compound & method & unit cell volume [Å³] \\
\hline
Rb2UPt3S6 (Fmmm, Z = 8, 100 K, diffraction) & experiment & 2345 \\
Pr2Si2O7 (P21/c, Z = 4, diffraction) & experiment & 610.4 \\